Calculated properties

## Na2LiAlF6 [R-3]
r²SCAN results
electronic permittivity by r2SCAN: 1.90

## D022 VAl$_3$, uniaxial strain ε = -1.6% along [110]
GGA-PBE results
mean Fermi velocity: 2.171 10⁵ m/s
energy relative to the unstrained cell: 3.508 meV/atom
uniaxial stress, positive in tension: -4.914 GPa

## H2P–Si–S–Si(O)(O)–OCH3 dimers
GGA-PBE results
strain and crowding energy: 1.79 eV per dimer
ionisation energy: 4.09 eV

## GaAl3(AsO4)4 [I-4]
r2SCAN, harmonic results
lowest optical phonon at Γ (negative if imaginary) by r2SCAN: 38 cm⁻¹
highest phonon at Γ without the LO shift by r2SCAN: 1003 cm⁻¹
lowest phonon among the waves that double the cell (negative if imaginary) by r2SCAN: 34 cm⁻¹
most imaginary phonon (negative, or 0 if there is none) by r2SCAN: 0 cm⁻¹
top of the phonon spectrum by r2SCAN: 1025 cm⁻¹
mean phonon frequency by r2SCAN: 455 cm⁻¹

## Ta$_5$Sb$_4$ [I4/m, no. 87]
PET-OMAD results
rise of pressure for each kelvin at fixed volume and 300 K by a learned potential: 3.11 MPa/K

## MgAuAs [F-43m]
r²SCAN results
volume: 20.1 Å³/atom

## Li$_3$FeSe$_2$I$_2$ [P-4m2, no. 115]
r2SCAN+rVV10 results
calculated band gap: 0.96 eV

## NbSe2 [P63/mmc], sheet, 1 layer
r2SCAN+rVV10 results
cleavage energy: 0.38 J/m2

## Ta9C8S2 [R-3m]
r2SCAN+rVV10 results
density: 12.73 g/cm³
energy above competing phases: 17 meV/atom
cohesive energy: 8.32 eV/atom
states at Fermi level: 0.29 per eV per atom

## AlAs, +0.75% (110) biaxial strain
CHGNet 0.3.0 (machine-learned potential) results
volume: 23.7 Å³/atom
experiment: unstrained AlAs (F-43m): volume = 22.67 Å³/atom (diffraction)

## ThSb$_2$O$_2$(BO$_3$)$_2$ [R-3m, no. 166]
r2SCAN+rVV10 results
volume: 11.8 Å³/atom

## rock-salt BaTe [Fm-3m], +0.75% uniaxial strain along [110]
GGA-PBEsol results
hole mass (harmonic mean over directions): 0.364 m_e
shear modulus (Hill average): 17.77 GPa
Young's modulus (Hill average): 44.95 GPa
energy relative to the unstrained cell: 0.235 meV/atom
uniaxial stress, positive in tension: 0.262 GPa

## UOSe [P4/nmm, no. 129]
r²SCAN results
density: 10.22 g/cm³
cohesive energy: 6.30 eV/atom
experiment: density = 10.4 g/cm³ (tetragonal)

## FePO$_3$ [R3m, no. 160], -1% (0001) biaxial strain
GGA-PBEsol results
largest spin moment on one atom: 3.735 μB
energy relative to the unstrained cell: 2.311 meV/atom
mean in-plane stress, positive in tension: -2.577 GPa

## D03 Cu$_3$Al, at a pressure of 5 GPa
r²SCAN results
lattice constant a: 5.722 Å
density: 7.714 g/cm³
mean distance to the nearest neighbour: 2.478 Å
shortest distance from Al to its first shell of neighbours: 2.478 Å
longest distance from Al to its first shell of neighbours: 2.478 Å
change in volume: -3.033 %
experiment: Cu3Al (β1, BiF3 type, Fm-3m) at ambient pressure: a = 5.84 Å (listed for 300-600 C)

## Ca$_2$CdAsP [Cmc2$_1$, no. 36]
r²SCAN results
volume: 24.7 Å³/atom

## MnFe$_2$Cl$_7$ [P1, no. 1]
r2SCAN+rVV10 results
net moment: 0.40 μB/atom

## LaZn3P3 [Pnma]
r2SCAN+rVV10 results
volume: 19.3 Å³/atom

## Ru2GeTi [P4/mmm]
r²SCAN results
energy of formation: -0.60 eV/atom

## Nb$_7$C$_3$Te$_8$ [P-3m1, no. 164]
GGA-PBE results
net moment: 0.00 μB/atom

## Cs4K2(O2)3 [Immm]
r²SCAN results
volume: 24.3 Å³/atom

## NiCo$_3$O$_6$ [R3, no. 146]
r2SCAN+U results
volume: 8.7 Å³/atom

## NaCo3Se6 [P-31m], anion: Se
r²SCAN results
energy of hydrolysis to H2Se: 0.22 eV per H₂O

## VMoO$_5$ [P4/n, no. 85], double counting: following, kelvin: 600
PBEsol+DMFT at 600 K, paramagnetic results
paramagnet's gap by DMFT: 0.7 eV
paramagnet's largest lasting local moment along one axis by DMFT: 0.9 μB
largest instantaneous local moment along one axis by DMFT: 1.61 μB
experiment: VMoO5 (P4/n): optical gap = 0.9 eV (direct allowed plot, lower of two edges, photoacoustic spectroscopy)